Calculated properties

Sr6P3N in R-3, #148, temperature: 600 K / r2SCAN+rVV10 / cutoff frequency for 50% of the phonon heat transport: 33 cm-1 / cutoff frequency for 90% of the phonon heat transport: 84 cm-1
thallium cerium uranium selenide Tl3Ce2USe6 in C2/m, #12 / r2SCAN+rVV10 / b-axis hole effective mass: 7.0 mₑ / hole effective mass along a: 7.8 mₑ
L12 YPd3 / revTPSS / formation enthalpy: -0.8 eV/atom [observed: formation enthalpy = -316 kJ/mol, or -0.8188 eV/atom (direct synthesis calorimetry)]
scandium oxide fluoride (ScOF) in Pbca, #61 / r2SCAN / mean Bader effective charge Q_B of Sc: 2.15 e / mean Bader effective charge Q_B of O: -1.35 e / mean Bader effective charge Q_B of F: -0.80 e